DFT results

Compound; Symmetry; Functional; Result; experiment
Ba4InSbO8; Cmmm; r2SCAN; "pressure derivative of the band gap 60.4 meV/GPa; calculated V(dE_g/dV) -6.32 eV; calculated V(∂Eg^dir/∂V) -6.85 eV; modulus of hydrostatic compression 105 GPa"; -
CH₈N₄O₄S; P-1, no. 2; r2SCAN+rVV10; "pressure derivative of the band gap 24.9 meV/GPa; calculated V(dE_g/dV) -0.41 eV; modulus of hydrostatic compression 16.4 GPa"; -
BaAl₂GeS₆; P1, no. 1; r2SCAN; "pressure derivative of the band gap -30.0 meV/GPa; calculated V(dE_g/dV) 1.06 eV; calculated V(∂Eg^dir/∂V) 1.45 eV; modulus of hydrostatic compression 35.4 GPa"; -
Tl₃CoCl₅; I4/mcm, no. 140; r2SCAN+U+rVV10; "pressure derivative of the band gap -169 meV/GPa; calculated V(dE_g/dV) 4.07 eV; calculated V(∂Eg^dir/∂V) 3.93 eV; relative change in magnetic moment per unit volumetric strain, (dM/M)/(dV/V) 0.01; modulus of hydrostatic compression 24.2 GPa"; -
cesium tetrafluoroaluminate; P-62m, no. 189; r2SCAN; "pressure derivative of the band gap 132 meV/GPa; calculated V(dE_g/dV) -4.80 eV; calculated V(∂Eg^dir/∂V) -4.99 eV; modulus of hydrostatic compression 36.2 GPa"; -
KTlMg₂F₆; P4/mmm, no. 123; r2SCAN; "pressure derivative of the band gap -9.3 meV/GPa; calculated V(dE_g/dV) 0.74 eV; calculated V(∂Eg^dir/∂V) 0.71 eV; modulus of hydrostatic compression 79.0 GPa"; -
C₁₁H₁₁ClN₂O₃; P-1, no. 2; r2SCAN+rVV10; "pressure derivative of the band gap -95.0 meV/GPa; calculated V(dE_g/dV) 1.29 eV; calculated V(∂Eg^dir/∂V) 0.95 eV; modulus of hydrostatic compression 13.6 GPa"; -
C12H16F6N2O4V2; P-1; r2SCAN+rVV10; "pressure derivative of the band gap 137 meV/GPa; calculated V(dE_g/dV) -3.79 eV; calculated V(∂Eg^dir/∂V) -3.84 eV; relative change in magnetic moment per unit volumetric strain, (dM/M)/(dV/V) 0.08; modulus of hydrostatic compression 27.7 GPa"; -
FeTaTe₃; P2₁/m, no. 11; r2SCAN+rVV10; "pressure derivative of the band gap -40.0 meV/GPa; calculated V(dE_g/dV) 1.00 eV; calculated V(∂Eg^dir/∂V) 1.18 eV; relative change in magnetic moment per unit volumetric strain, (dM/M)/(dV/V) 0.47; modulus of hydrostatic compression 25.1 GPa"; -
magnesium selenide; I4/m, no. 87; r2SCAN+rVV10; "pressure derivative of the band gap 87.8 meV/GPa; calculated V(dE_g/dV) -3.20 eV; calculated V(∂Eg^dir/∂V) -3.20 eV; modulus of hydrostatic compression 36.4 GPa"; MgSe (Fm-3m): bulk modulus = 62.8 GPa (powder, energy-dispersive X-ray diffraction under pressure)
Li₂ZrSe₃; C2/m, no. 12; r2SCAN; "pressure derivative of the band gap -61.6 meV/GPa; calculated V(dE_g/dV) 2.60 eV; calculated V(∂Eg^dir/∂V) 2.56 eV; modulus of hydrostatic compression 42.1 GPa"; -
LaAg2O4; C2/c; r2SCAN; "pressure derivative of the band gap -8.5 meV/GPa; calculated V(dE_g/dV) 1.11 eV; calculated V(∂Eg^dir/∂V) 0.34 eV; relative change in magnetic moment per unit volumetric strain, (dM/M)/(dV/V) 0.30; modulus of hydrostatic compression 130 GPa"; -
La₅B₄N₉; Pbcm, no. 57; r2SCAN; "pressure derivative of the band gap -7.0 meV/GPa; calculated V(dE_g/dV) 0.94 eV; calculated V(∂Eg^dir/∂V) 0.94 eV; modulus of hydrostatic compression 133 GPa"; -
CoFeO(BO₃) warwickite; Pnma, no. 62; r2SCAN+U; "pressure derivative of the band gap -11.2 meV/GPa; calculated V(dE_g/dV) 1.84 eV; calculated V(∂Eg^dir/∂V) 3.10 eV; relative change in magnetic moment per unit volumetric strain, (dM/M)/(dV/V) 0.09; modulus of hydrostatic compression 165 GPa"; -
La3SbO7; Cmcm; r2SCAN; "pressure derivative of the band gap 31.9 meV/GPa; calculated V(dE_g/dV) -4.61 eV; calculated V(∂Eg^dir/∂V) -5.71 eV; modulus of hydrostatic compression 145 GPa"; -
SrNbF₆; R-3m, no. 166; r2SCAN; "pressure derivative of the band gap 3.1 meV/GPa; calculated V(dE_g/dV) -0.16 eV; calculated V(∂Eg^dir/∂V) -0.56 eV; relative change in magnetic moment per unit volumetric strain, (dM/M)/(dV/V) 0.03; modulus of hydrostatic compression 50.4 GPa"; -
AgMgPO₄; I-4, no. 82; r2SCAN; "pressure derivative of the band gap -3.5 meV/GPa; calculated V(dE_g/dV) 0.26 eV; calculated V(∂Eg^dir/∂V) -0.30 eV; modulus of hydrostatic compression 74.5 GPa"; -
KOsOF4; C2/m; r2SCAN; "pressure derivative of the band gap -37.2 meV/GPa; calculated V(dE_g/dV) 0.88 eV; calculated V(∂Eg^dir/∂V) 0.44 eV; relative change in magnetic moment per unit volumetric strain, (dM/M)/(dV/V) 0.08; modulus of hydrostatic compression 23.7 GPa"; -
SrCa₂O₃; P-3m1, no. 164; r2SCAN; "pressure derivative of the band gap -5.2 meV/GPa; calculated V(dE_g/dV) 0.56 eV; calculated V(∂Eg^dir/∂V) 0.91 eV; modulus of hydrostatic compression 108 GPa"; -
C₆H₄Cl₂N₂NiO; P2/c, no. 13; r2SCAN+rVV10; "pressure derivative of the band gap -55.1 meV/GPa; calculated V(dE_g/dV) 1.38 eV; calculated V(∂Eg^dir/∂V) 0.75 eV; relative change in magnetic moment per unit volumetric strain, (dM/M)/(dV/V) 0.02; modulus of hydrostatic compression 25.0 GPa"; -
FeTaMoO6; P42nm; r2SCAN+U; "pressure derivative of the band gap -14.4 meV/GPa; calculated V(dE_g/dV) 2.93 eV; calculated V(∂Eg^dir/∂V) 2.92 eV; relative change in magnetic moment per unit volumetric strain, (dM/M)/(dV/V) 0.20; modulus of hydrostatic compression 204 GPa"; -
CsAlSiO4; Pna21; r2SCAN; "pressure derivative of the band gap 143 meV/GPa; calculated V(dE_g/dV) -6.98 eV; calculated V(∂Eg^dir/∂V) -6.98 eV; modulus of hydrostatic compression 48.7 GPa"; bulk modulus = 42 GPa (ABW framework type zeolite, orthorhombic, 298 K, third-order Birch-Murnaghan fit, synchrotron powder X-ray diffraction)
Mg4MnTe5; I-4; r2SCAN+rVV10; "pressure derivative of the band gap -40.1 meV/GPa; calculated V(dE_g/dV) 1.58 eV; calculated V(∂Eg^dir/∂V) 1.58 eV; relative change in magnetic moment per unit volumetric strain, (dM/M)/(dV/V) 0.04; modulus of hydrostatic compression 39.5 GPa"; -
BaSrAgSb; F-43m, no. 216; r2SCAN+rVV10; "pressure derivative of the band gap -26.5 meV/GPa; calculated V(dE_g/dV) 0.94 eV; calculated V(∂Eg^dir/∂V) 1.17 eV; modulus of hydrostatic compression 35.4 GPa"; -